DFT results

With MACE-MPA-0 (machine-learned potential), we obtain for Ca$_{2}$PSb$_{2}$ in Immm, no. 71 a volume of 26.3 Å³/atom.

Calculations on Y2V2O7 in Fd-3m with SevenNet-0 (machine-learned potential) yield a volume of 11.8 Å³/atom.

Calculations on In$_{8}$AsPS$_{4}$ in Amm2, no. 38 with MACE-MPA-0 (machine-learned potential) yield a volume of 26.4 Å³/atom.

With r2SCAN+rVV10, we obtain for C$_{32}$H$_{30}$N$_{6}$O$_{6}$V$_{2}$ in P$\bar{1}$, no. 2 a volume of 9.4 Å³/atom.

With DFT (r2SCAN), we obtain for ZrInSr2O6 in #14 a volume of 14.0 Å³/atom.

With PET-MAD-S 1.6 (machine-learned potential), we obtain for Y2ScInN4 in Cmmm (at 5 GPa) a volume of 13.1 Å³/atom.

Calculations on Fe2BP3O12 in P63/m with PBE+D3 (remark: D3 may have made this false) yield a volume of 11.7 Å³/atom. Experimentally, it has a volume of 11.49 Å³/atom (293 K, diffraction).

With HSEsol, we obtain for MnCo$_{2}$Al$_{3}$ in P4/mmm, no. 123 (remark: doubtful) a volume of 12.7 Å³/atom.

With r2SCAN+rVV10, we obtain for calcite CaCO$_{3}$ a volume of 12.1 Å³/atom. Measurements on it find a volume of 12.27 Å³/atom (diffraction).

With PET-OMat-S (machine-learned potential), we obtain for Fe$_{2}$Pd$_{2}$Ni$_{3}$ in C2/m, no. 12 (+1.6% biaxial strain in the (001) plane) a volume of 12.5 Å³/atom.

Calculations on SrInGe in Pnma, no. 62 with DFT (r2SCAN) yield a volume of 27.2 Å³/atom.

Calculations on Pd10ZnAg in C2/m with r2SCAN+SOC yield a volume of 15.0 Å³/atom.

With MACE-MPA-0 (machine-learned potential), we obtain for LaAgOSe in P4/nmm (+2% uniaxial strain along [001]) a volume of 20.3 Å³/atom.

Calculations on Zr$_{2}$TiSe$_{4}$S$_{2}$ in C2/m, no. 12 with rVV10 yield a volume of 24.0 Å³/atom.

With DFT (r2SCAN), we obtain for a random alloy of Y3Ru0.5Rh0.5 in Pnma a volume of 27.1 Å³/atom.

With r2SCAN+U, we obtain for Cs$_{2}$BaPu$_{3}$O$_{12}$ in P$\bar{1}$, no. 2 a volume of 18.1 Å³/atom.